tetragonal SrMgTe2 (space group I-42d, no. 122) | HSE06 | calculated smallest valence-to-conduction band separation at the same k-point 2.65 eV | calculated fundamental gap including spin–orbit effects 2.52 eV | volumetric mass density 4.16 g/cc | energy above the convex hull of competing phases 153 meV per atom
cubic Rb3BiS3 (space group P213, no. 198) | r²SCAN+rVV10 | calculated smallest valence-to-conduction band separation at the same k-point 2.85 eV | calculated fundamental gap including spin–orbit effects 2.55 eV
orthorhombic NaAgSrI4 (space group Imma, no. 74) | r²SCAN+rVV10 | calculated smallest valence-to-conduction band separation at the same k-point 3.03 eV | calculated fundamental gap including spin–orbit effects 2.77 eV
monoclinic Sr2YbMgSi2O8 (space group P21/c, no. 14) | HSE06 | calculated smallest valence-to-conduction band separation at the same k-point 2.85 eV
monoclinic Al10Si2O19 (space group Pm, no. 6) | r2SCAN | calculated smallest valence-to-conduction band separation at the same k-point 4.69 eV
triclinic Li11CuMo6O24 (space group P1, no. 1) | HSE06 | calculated smallest valence-to-conduction band separation at the same k-point 3.60 eV | calculated fundamental gap including spin–orbit effects 3.54 eV | energy above the convex hull of competing phases 4 meV per atom
tetragonal SrMnPF (space group P4/nmm, no. 129) | GW (G0W0@r²SCAN) | calculated smallest valence-to-conduction band separation at the same k-point 1.84 eV | calculated fundamental gap including spin–orbit effects 1.64 eV | Z factor at the valence band edge 0.72 | spectral weight of the quasiparticle peak at the CBM 0.70
CdZn4Se5 (space group I-4m2) | HSE06 | calculated smallest valence-to-conduction band separation at the same k-point 2.17 eV; vs measured: Cd0.2Zn0.8Se (alloy, zincblende, F-43m): band gap 2.37 eV (film, 300 K, spectroscopic ellipsometry)